## Fe4Co (R-3m)
DFT-r2SCAN results
net spin moment: 2.48 μ_B/atom

## Fe3Mn2Si3 (Cmcm, no. 63)
DFT-r2SCAN results
net spin moment: 1.47 μ_B/atom

## Sn3Sc2Te6 (C2/m, no. 12)
r2SCAN+rVV10 results
net spin moment: 0.00 μ_B/atom

## Pt3Co (Pm-3m, no. 221), biaxially strained by +2% in the (110) plane
PBEsol+SOC results
net spin moment: 0.69 μ_B/atom
observed: unstrained Co0.25Pt0.75 (Pm-3m): saturation moment per atom 0.61 μB

## FeCo6 (I4/mmm)
DFT-r2SCAN results
net spin moment: 2.05 μ_B/atom

## CuGaO2 (copper gallium oxide) (Pm, no. 6)
DFT-PBEsol results
net spin moment: 0.02 μ_B/atom

## ZnNi2Sb (Fm-3m, no. 225)
DFT-r2SCAN results
net spin moment: 0.00 μ_B/atom

## Ba4Sr2Ca5 (Pbam)
DFT-r2SCAN results
net spin moment: 0.00 μ_B/atom

## PaHSI (R3m, no. 160)
r2SCAN+rVV10 results
net spin moment: 0.25 μ_B/atom

## perovskite rubidium copper trifluoride (I4/mcm, no. 140)
DFT-r2SCAN results
net spin moment: 0.00 μ_B/atom

## NiCoCr2Ta2 (Amm2, no. 38)
DFT-r2SCAN results
net spin moment: 0.32 μ_B/atom

## FeGe (C2/m)
DFT-r2SCAN results
net spin moment: 1.14 μ_B/atom
observed: FeGe (cubic B20, P213): saturation moment per atom 0.5 μB

## PtTi2Te4 (P2/m)
r2SCAN+rVV10 results
remark: the magnetic order is undecided
net spin moment: 0.01 μ_B/atom

## RuFeLi4O6 (C2, no. 5)
r2SCAN+U results
net spin moment: 0.00 μ_B/atom

## Mn3MgSeTe3 (C2, no. 5)
AM05 results
net spin moment: 0.00 μ_B/atom

## FeTi6As2 (P-62m, no. 189)
DFT-r2SCAN results
net spin moment: 0.00 μ_B/atom